formula & symmetry & system & theory & remark & result & measured \\
\hline
CoIr₂Ni & I4̄m2 & - & r2SCAN with spin–orbit coupling & - & m_orb(Co) for M ∥ b 0.069 Bohr magnetons & - \\
WCoP8 & P-31c & - & r2SCAN & - & calculated band gap including spin-orbit coupling 0.00 eV & - \\
IrS₄Sb & C2/m & - & r2SCAN with spin–orbit coupling & The undoped crystal's own electrons and holes change the coefficient by 10 μV/K or more up to 10¹⁸ per cm³ at 900 K, and the second set's often at heavier doping and lower temperature too. Those values hang on the gap, and on giving electrons and holes the same relaxation time. r2SCAN usually makes a gap too narrow. HSE06 gives these bands a gap of 1.78 eV & σ/τ in the direction of maximum conductivity at zero doping and T = 600 K 0.00021 ×10¹⁸ per Ω m s; σ/τ in the direction of maximum conductivity at zero doping and T = 900 K 0.020 ×10¹⁸ per Ω m s; undoped σ/τ along the second-best conducting axis at 600 K 0.00011 ×10¹⁸ per Ω m s; undoped σ/τ along the second-best conducting axis at 900 K 0.0095 ×10¹⁸ per Ω m s; lowest principal conductivity over scattering time at 600 K without doping 4.8e-05 ×10¹⁸ per Ω m s; lowest principal conductivity over scattering time at 900 K without doping 0.0043 ×10¹⁸ per Ω m s & - \\
Al₃InP₂Sb₂ & Cm & on the lattice of GaAl3P2Sb2 & r2SCAN & - & calculated band gap 1.18 eV & - \\
zinc-blende AlAs & F4̄3m & - & optB86b-vdW & without LO-TO splitting & highest optical phonon frequency at Γ 351 cm-1 & highest zone-centre phonon = 363 cm⁻¹ (zinc blende, Raman) \\
Cu₂NiO₅Si & C2/m & - & r2SCAN+U & - & K/G 2.65; longitudinal elastic wave velocity (vl) 6.40 km s⁻¹; shear sound velocity 3.21 km s⁻¹; average speed of sound 3.60 km s⁻¹; Debye temperature TD 478 K; minimal lattice thermal conductivity (k_min) 1.4 W m-1 K-1 & - \\
Cs3Ca2CdCl9 & P-3m1 & - & r2SCAN+rVV10 & - & calculated band gap 5.14 eV & - \\
B₂BiHO₅ & P3₁ & - & r2SCAN & without LO-TO splitting & highest optical phonon frequency at Γ 3575 cm-1 & - \\
CoFe₁₄V & Cmmm & - & r2SCAN with spin–orbit coupling & - & local orbital moment on V for spin quantisation along the a axis -0.025 Bohr magnetons; local orbital moment on Co for spin quantisation along the a axis 0.065 Bohr magnetons; m_orb(V) for M ∥ b -0.024 Bohr magnetons; m_orb(Co) for M ∥ b 0.062 Bohr magnetons & - \\
KTlReCl6 & P-31c & - & r2SCAN+rVV10 & - & splitting between the top valence band and the next same-spin band 0.01 eV & - \\
As₂O₁₂Zn₇ & Imma & - & HSE06 & - & calculated band gap 2.66 eV & - \\
AlIn₃Sb₄ & Pmm2 & - & r2SCAN & - & min. optical phonon freq. at Γ (imag. as negative) 40.41 cm-1; mean phonon thermal conductivity κph at a temperature of 300 K 11.81 W m-1 K-1; direction-averaged lattice contribution to the thermal conductivity at 300 K with every element isotopically pure 11.88 W m-1 K-1 & - \\
AuHf₄N₂S & P6̄m2 & - & r2SCAN & - & real dielectric function ε1(633 nm) -6.6; imaginary dielectric function ε2(633 nm) 20 & - \\
BaTeS3 & Pnma & Te vacancy & r2SCAN+rVV10 with HSE06 band edges & - & (+2/+1) thermodynamic transition level above the valence band edge 0.39 eV; (+2/+1) thermodynamic transition level below the conduction band edge 2.29 eV; (+1/0) thermodynamic transition level above the valence band edge 0.79 eV; (+1/0) thermodynamic transition level below the conduction band edge 1.90 eV; (0/-2) thermodynamic transition level above the valence band edge 1.92 eV; (0/-2) thermodynamic transition level below the conduction band edge 0.76 eV & - \\
F₆FeRe & C2/m & - & r2SCAN+U shifted to the HSE06 gap & - & photon energy at which the direct absorption coefficient reaches 1 μm⁻¹ 4.19 eV; calculated optical absorption onset relative to Eg 1.12 eV; photon energy at which the direct absorption coefficient reaches 10 μm⁻¹ 4.61 eV; direct optical absorption coefficient α at λ = 589 nm 0.00 per μm; ideal PCE at 0.5 μm absorber thickness (direct transitions only) 0.0 % & - \\
Ga₃Ge₂PtSr₃ & P6̄2m & - & PBEsol & doubtful & DOS near EF (about ±0.2 eV) 0.365 states/eV per atom & - \\
VW5Ir6 & Immm & - & r2SCAN & - & wavelength at the reflectance minimum 580 nm; reflectivity at the dip wavelength 55 % & - \\
H₂SiSr₃ & Cmcm & - & r2SCAN+rVV10 shifted to the HSE06 gap & - & calculated optical absorption onset relative to Eg 0.13 eV; photon energy at which the direct absorption coefficient reaches 10 μm⁻¹ 1.60 eV; direct optical absorption coefficient α at λ = 589 nm 53 per μm; ideal PCE at 0.5 μm absorber thickness (direct transitions only) 23.1 % & - \\
SrCaZnF6 & P-31c & at 300 K & r2SCAN & - & lattice thermal conductivity along the a axis within a single 100 nm grain 1.9 W m-1 K-1; intragrain lattice thermal conductivity along b for a grain size of 100 nm 1.9 W m-1 K-1; single-grain lattice thermal conductivity κl (c axis, 100 nm grain) 1.8 W m-1 K-1 & - \\
Au₃CaSn₃ (010) & P2₁/m & 4.7 Å film & PBEsol & - & surface energy σ 0.67 J/m^2 & - \\
Cu₅Sc₆Zn & Cmmm & - & r2SCAN & - & ρλ product along the least favorable axis 12.6 ×10⁻¹⁶ Ω m² & - \\
F4̄3m ZnSe(100) on I4̄2d ZnSiAs₂(100), lattice match 3 & - & - & r2SCAN+rVV10 & - & W_sep 2.41 J/m^2; d_min across the interface 2.37 Å & - \\
Co₇H₄O₂₄P₆ & P1̄ & - & r2SCAN+U & - & splitting between the top valence band and the next same-spin band 0.01 eV & - \\
H₂NPa & Pmmn & - & r2SCAN shifted to the HSE06 gap & - & n∞ 3.33; optical permittivity ε_opt 11.1; real refractive index (589 nm) 3.44; birefringence Δn at long wavelengths 0.218; birefringence at a wavelength of 589 nm 0.020; photon energy at which the direct absorption coefficient reaches 1 μm⁻¹ 1.05 eV & - \\